We ran DFT (LDA) on Cs2CrCl6 (#225) and found that its inverse absorption coefficient α⁻¹ at 30.4 nm from time-dependent density functional theory is 151.8 nm, its inverse absorption coefficient α⁻¹ at 58.4 nm from time-dependent density functional theory is 9.4 nm, its TDDFT reflectance at 30.4 nm is 0.39 %, its TDDFT reflectance at 58.4 nm is 12.9 % and its absorption length ratio L_abs(30.4 nm)/L_abs(58.4 nm) is 16.2.
When cubic perovskite LiSrF3 is calculated with DFT-r2SCAN, the static dielectric constant is 16.9.
When NaFeF4 (sodium tetrafluoroferrate(III)) (#147) is calculated with DFT-PBE, the volume is 13.3 Å^3/atom. When NaFeF4 (P21/c) is measured, the volume is 12.99 Å³/atom (diffraction).
We ran PBEsol, harmonic on BaSmCuFeO5 (P4mm) and found that its highest phonon frequency calculated with PBEsol is 595 cm^-1, its largest imaginary phonon frequency from PBEsol (shown as negative, 0 if none) is 0 cm^-1 and its PBEsol frequency of the lowest zone-center optical mode (imaginary given as negative) is 82 cm^-1.